Computed values

yttrium indium telluride (Y4InTe3) (Cmmm) by r2SCAN+rVV10 -> imaginary part of the interband dielectric function at 0.5 eV 14, imaginary part of the interband dielectric function at 0.75 eV 16, imaginary part of the interband dielectric function at 1 eV 17, imaginary part of the interband dielectric function at 1.25 eV 14, imaginary part of the interband dielectric function at 1.5 eV 11, imaginary part of the interband dielectric function at 2 eV 9.0
KYNb6Br18 (R3) by r2SCAN+rVV10 -> formation energy per atom -1.33 eV/atom
CaBiO2Cl (P21/m) by r2SCAN -> elastic stiffness C46 -16.3 GPa
zirconium indium nitride (Zr3InN) (Pmmm) by r2SCAN -> mean Zr Bader volume 17.5 Å3, mean In Bader volume 29.2 Å3, mean N Bader volume 12.1 Å3
calcium silver cadmium oxide (CaAgCdO3) (P-1) by r2SCAN -> theoretical band-gap energy 0.19 eV
bytízite (Cu3SbSe3), r2SCAN-optimized structure by B3LYP -> theoretical band-gap energy 1.72 eV; vs measured: optical gap = 0.95 eV (roughly, from a Tauc plot for an indirect gap, at room temperature, by optical absorption, on a powder)
strontium calcium nitride (SrCaN) (R3m) by r2SCAN -> volumetric mass density 2.94 g/cm³, formation energy with respect to competing phases 20 meV per atom, cohesive energy 3.66 eV/atom, electronic density of states at the Fermi level N(EF) 0.27 per eV per atom
YLu3As2SbBi (Pm) by PET-OMat-S (machine-learned potential) -> formation energy per atom -1.16 eV/atom